EuZn (Pm-3m): calculated and measured properties

Volume. Calculations give 25.72 Å³/atom with DFT-r2SCAN and 26.08 Å³/atom with DFT-PBE. In the lab it is 27.61 Å³/atom (diffraction).